When intermetallic PdCu5Al6 (No. 65) is calculated with r2SCAN meta-GGA, the distance to the convex hull is 41 meV/atom, the cohesive energy Ec is 4.07 eV atom⁻¹, the total density of states (TDOS) at EF is 0.19 per eV per atom, the γ_band is 5.3 mJ/(mol K²) and the ρ_calc is 6.18 g/cm^3.
We ran r2SCAN+U on MgIn2VF6 (magnesium indium vanadium fluoride) (No. 225) and found that its phonon contribution to the entropy (T = 50 K) is 48 J/(mol K), its phonon contribution to the entropy (T = 100 K) is 121 J/(mol K), its phonon contribution to the entropy (T = 200 K) is 240 J/(mol K), its phonon contribution to the entropy (T = 298 K) is 325 J/(mol K), its phonon contribution to the entropy (T = 600 K) is 490 J/(mol K) and its phonon contribution to the entropy (T = 1000 K) is 615 J/(mol K).
We ran r2SCAN meta-GGA on BiPt3O8 (P63mc) and found that its heat capacity at 50 K and constant volume is 40 J/(mol K), its heat capacity at 100 K and constant volume is 85 J/(mol K), its heat capacity at 200 K and constant volume is 168 J/(mol K), its heat capacity at 298 K and constant volume is 221 J/(mol K), its heat capacity at 600 K and constant volume is 276 J/(mol K) and its heat capacity at 1000 K and constant volume is 290 J/(mol K).
When ZnHf3N2 (zinc hafnium nitride) (No. 194) is calculated with r2SCAN meta-GGA, the distance to the convex hull is 104 meV/atom, the cohesive energy Ec is 6.31 eV atom⁻¹, the total density of states (TDOS) at EF is 0.53 per eV per atom, the γ_band is 7.56 mJ/(mol K²), the ρ_calc is 12.29 g/cm^3 and the formation energy with SOC is -1.290 eV atom⁻¹.
Experimentally, Ti2GeC (P63/mmc) has a Sommerfeld coefficient of 4.8 mJ/(mol K²) (MAX phase, low-temperature heat capacity). When Ti2GeC MAX phase (P63/mmc) is calculated with r2SCAN with the coupling to phonons, the r2SCAN Sommerfeld coefficient is 5.43 mJ/(mol K²).
When intermetallic Zr3Rh2In3 (No. 189) is calculated with r2SCAN meta-GGA, the distance to the convex hull is 0.0 meV/atom, the cohesive energy Ec is 5.09 eV atom⁻¹, the total density of states (TDOS) at EF is 0.37 per eV per atom, the γ_band is 6.88 mJ/(mol K²) and the ρ_calc is 8.54 g/cm^3.
When ZrVIr (Imma) is calculated with PBEsol+DMFT, the Sommerfeld coefficient is 6.039 mJ/(mol K²).
When intermetallic SrIrGa (No. 187) is calculated with r2SCAN meta-GGA, the distance to the convex hull is 58 meV/atom, the cohesive energy Ec is 4.47 eV atom⁻¹, the total density of states (TDOS) at EF is 0.39 per eV per atom, the γ_band is 2.76 mJ/(mol K²), the ρ_calc is 8.17 g/cm^3 and the formation energy with SOC is -0.526 eV atom⁻¹.
We ran r2SCAN meta-GGA on Ca2ZnP (Amm2) and found that its distance to the convex hull is 108 meV/atom, its cohesive energy Ec is 3.10 eV atom⁻¹, its total density of states (TDOS) at EF is 0.23 per eV per atom, its γ_band is 2.12 mJ/(mol K²) and its ρ_calc is 3.13 g/cm^3.
We ran r2SCAN meta-GGA on intermetallic Ba3Ga2Sn2 (No. 71) and found that its distance to the convex hull is 0.0 meV/atom, its cohesive energy Ec is 3.36 eV atom⁻¹, its total density of states (TDOS) at EF is 0.32 per eV per atom, its γ_band is 5.18 mJ/(mol K²), its ρ_calc is 5.33 g/cm^3 and its formation energy with SOC is -0.741 eV atom⁻¹.
When La2Pt2SbP (No. 156) is calculated with r2SCAN meta-GGA, the distance to the convex hull is 57 meV/atom, the cohesive energy Ec is 5.58 eV atom⁻¹, the total density of states (TDOS) at EF is 0.34 per eV per atom, the γ_band is 4.86 mJ/(mol K²), the ρ_calc is 9.65 g/cm^3 and the formation energy with SOC is -1.369 eV atom⁻¹.
We ran r2SCAN meta-GGA on SrLa3Zn2 (P4/mmm) and found that its distance to the convex hull is 41 meV/atom, its cohesive energy Ec is 2.94 eV atom⁻¹, its total density of states (TDOS) at EF is 0.53 per eV per atom, its γ_band is 7.56 mJ/(mol K²) and its ρ_calc is 5.30 g/cm^3.
We ran r2SCAN meta-GGA on V2Fe2Co2GeSi (No. 115) and found that its distance to the convex hull is 88 meV/atom, its cohesive energy Ec is 4.88 eV atom⁻¹, its total density of states (TDOS) at EF is 0.30 per eV per atom, its γ_band is 5.60 mJ/(mol K²) and its ρ_calc is 7.90 g/cm^3.
We ran r2SCAN meta-GGA on Sc4AuGaO (Cmcm) and found that its distance to the convex hull is 80 meV/atom, its cohesive energy Ec is 4.99 eV atom⁻¹, its total density of states (TDOS) at EF is 0.28 per eV per atom, its γ_band is 4.55 mJ/(mol K²), its ρ_calc is 5.96 g/cm^3 and its formation energy with SOC is -1.410 eV atom⁻¹.
When Ta3Pd2 (I4/mmm) (-1% biaxial strain in the (001) plane) is calculated with PBEsol+DMFT, the Sommerfeld coefficient is 8.615 mJ/(mol K²).
We ran r2SCAN meta-GGA on YScAgIn (F-43m) and found that its distance to the convex hull is 18 meV/atom, its cohesive energy Ec is 3.80 eV atom⁻¹, its total density of states (TDOS) at EF is 0.62 per eV per atom, its γ_band is 5.88 mJ/(mol K²) and its ρ_calc is 6.33 g/cm^3.
When Ca3Ni6PtC2 (calcium nickel platinum carbide) (No. 166) is calculated with r2SCAN meta-GGA, the distance to the convex hull is 0.0 meV/atom, the cohesive energy Ec is 4.90 eV atom⁻¹, the total density of states (TDOS) at EF is 0.28 per eV per atom, the γ_band is 7.9 mJ/(mol K²), the ρ_calc is 7.14 g/cm^3 and the formation energy with SOC is -0.304 eV atom⁻¹.
When intermetallic CaLaIr2Zn (No. 44) is calculated with r2SCAN meta-GGA, the distance to the convex hull is 0.0 meV/atom, the cohesive energy Ec is 4.98 eV atom⁻¹, the total density of states (TDOS) at EF is 0.40 per eV per atom, the γ_band is 4.70 mJ/(mol K²), the ρ_calc is 9.91 g/cm^3 and the formation energy with SOC is -0.611 eV atom⁻¹.
We ran r2SCAN meta-GGA on Fe6GaGe (iron gallium germanide) (No. 123) and found that its distance to the convex hull is 0.0 meV/atom, its cohesive energy Ec is 4.44 eV atom⁻¹, its total density of states (TDOS) at EF is 0.45 per eV per atom, its γ_band is 8.48 mJ/(mol K²) and its ρ_calc is 8.18 g/cm^3.
When ZrTiV2Pd12 (I4/mmm) is calculated with PBEsol+DMFT, the Sommerfeld coefficient is 143.92 mJ/(mol K²).
We ran PBEsol+DMFT on CaVS3 (calcium vanadium sulfide) (No. 62) and found that its Sommerfeld coefficient is 22.435 mJ/(mol K²).
When CoRuIr2 (I4/mmm) is calculated with r2SCAN meta-GGA, the distance to the convex hull is 83 meV/atom, the cohesive energy Ec is 6.27 eV atom⁻¹, the total density of states (TDOS) at EF is 1.09 per eV per atom, the γ_band is 10.28 mJ/(mol K²), the ρ_calc is 16.99 g/cm^3 and the formation energy with SOC is 0.042 eV atom⁻¹.
Experiment gives CdP2 (P43212) a heat capacity of 68.19 J/(mol K) (300 K). We ran PET-OMAD-S (machine-learned potential) on CdP2 (cadmium diphosphide) (No. 98) and found that its lowest optical phonon frequency at Γ (imaginary shown as negative) is 66.64 cm-1, its directionally averaged linear coefficient of thermal expansion (CTE) at 300 K is 6.994 ×10⁻⁶ K⁻¹, its Grüneisen γ(300 K) is 0.615, its CP(T = 300 K) is 66.51 J/(mol K) and its S at 298.15 K is 92.37 J/(mol K).
We ran PBEsol+DMFT on NiVO4 (nickel vanadium oxide) (No. 13) (under uniaxial strain of -2.25% in the [010] direction) and found that its Sommerfeld coefficient is 30.702 mJ/(mol K²).